{"compound": "AlVZn2", "space_group": "P4/mmm", "system": "in the unit cell of NbZn2Al", "method": "DFT (PBEsol)", "lowest zone-center optical phonon frequency (negative if imaginary) [cm^-1]": 141.3}
{"compound": "C15 V2Zr", "space_group": "Fd-3m", "method": "DFT (PBEsol)", "average volume per atom [Å^3/atom]": 16, "experiment": "volume = 17.01 Å³/atom (diffraction)"}
{"compound": "Bi2La4S9", "space_group": "Pnma", "system": "V_S, Wyckoff 4c, x = 0.5, y = 0.25, z = 0.61", "method": "HSE06 hybrid DFT", "remark": "further charges may be stable", "ε(+2/0) − E_v [eV]": 1.11, "E_c − ε(+2/0) [eV]": 0.60}
{"compound": "InNbO3", "space_group": "C2/m", "method": "r2SCAN meta-GGA", "average volume per atom [Å^3/atom]": 17}
{"compound": "BiCScY2", "space_group": "P4/mmm", "method": "r2SCAN meta-GGA", "worst-axis resistivity scaling figure of merit ρ_0 × λ [×10⁻¹⁶ Ω m²]": 19.5}
{"compound": "HfPdSi", "space_group": "C2/m", "method": "SOGGA", "average volume per atom [Å^3/atom]": 16, "experiment": "HfPdSi (Pnma): volume = 16.05 Å³/atom (diffraction)"}
{"compound": "lanthanum orthovanadate", "space_group": "I4_1/a", "system": "(001) surface plane, film thickness 5.9 Å", "method": "DFT-LDA", "surface IP [eV]": 7.1}
{"compound": "EuNi2Si2", "space_group": "I4/mmm", "method": "r2SCAN meta-GGA", "maximum local spin magnetic moment μ_spin within a sphere [μ_B]": 6.65}
{"compound": "CaIr2O6", "space_group": "Pnma", "method": "r2SCAN meta-GGA", "stiffness matrix element C44 [GPa]": 69.6, "stiffness matrix element C55 [GPa]": 110, "stiffness matrix element C66 [GPa]": 56.0}
{"compound": "PPdSr", "space_group": "P2_13", "system": "(001) surface plane, film thickness 9.5 Å", "method": "BLYP", "remark": "doubtful: it includes the strain energy of another functional's geometry", "surface energy [J m⁻²]": 0.7}
{"compound": "Al5CoRh4", "space_group": "P4/mmm", "method": "r2SCAN meta-GGA", "density of states at the Fermi energy [per eV per atom]": 0.21}
{"compound": "hexagonal TaB2(10-11) on a trigonal Te(10-10) substrate", "method": "r2SCAN+rVV10 with HSE06 band edges", "remark": "this method failed a lab check: a barrier's change between two metals on one substrate", "φ_Bn [eV]": 0.02, "φ_Bp [eV]": 0.39}
{"compound": "inverse spinel NiFe2O4", "space_group": "Imma", "method": "LAK", "G (polycrystalline average) [GPa]": 75.3, "orientation-averaged Young's modulus [GPa]": 199, "Poisson's ratio of a randomly oriented polycrystal": 0.323, "experiment": "NiFe2O4 (Fd-3m): Young's modulus = 180 GPa, Poisson's ratio = 0.327 (polycrystal, 298 K); NiFe2O4 (trevorite, Fd-3m): shear modulus = 71.3 GPa (ultrasonic)"}
{"compound": "Ag3Pt", "space_group": "Pm-3m", "system": "pressure: 2 GPa", "method": "HSE06 hybrid DFT", "average volume per atom [Å^3/atom]": 17}
{"compound": "ordered Sc0.5Al0.5N", "space_group": "Pmc2_1", "system": "Al 2p3/2 core level", "method": "HSE06 hybrid DFT", "VBM-referenced binding energy (BE) [eV]": 70.95}
{"compound": "KNaCd2Sb2", "space_group": "P-3m1", "method": "r2SCAN meta-GGA", "average volume per atom [Å^3/atom]": 30}
{"compound": "hexagonal lanthanum sesquioxide", "system": "Si_La-Hf_La complex", "method": "HSE06 hybrid DFT", "remark": "the host may rearrange around Hf_La–Si_La(0)", "net spin moment at charge 0 [μ_B]": 0}
{"compound": "titanium trisulphide", "space_group": "P2_1/m", "system": "V_Ti", "method": "r2SCAN+rVV10 with HSE06 band edges", "ε(-1/-2) − E_v [eV]": 0.72, "E_c − ε(-1/-2) [eV]": 0.37}
{"compound": "KScP4O12", "space_group": "C2/c", "method": "the Bethe-Salpeter equation (on r2SCAN's bands)", "BSE binding energy of the lowest singlet exciton [eV]": 1.644, "energy of the lowest singlet exciton relative to the lowest triplet [meV]": 23.5, "E(first non-dark singlet) − E(S_1) [meV]": 0.000}
{"compound": "Bi2CaMgSr", "space_group": "Cmc2_1", "method": "r2SCAN+rVV10", "bulk-to-shear modulus ratio": 1.46, "longitudinal speed of sound [km s⁻¹]": 3.39, "transverse sound velocity [km s⁻¹]": 2.03, "mean sound speed [km s⁻¹]": 2.24, "characteristic Debye temperature Θ [K]": 209, "minimal lattice thermal conductivity (k_min) [W/(m K)]": 0.41}
{"compound": "GaTaV", "space_group": "Imma", "method": "optB88-vdW", "density of states within about 0.2 eV of the Fermi energy [states/eV per atom]": 0.742}
{"compound": "GeLi2S4Sr", "space_group": "I-42m", "method": "r2SCAN meta-GGA", "bulk modulus B_0 [GPa]": 45}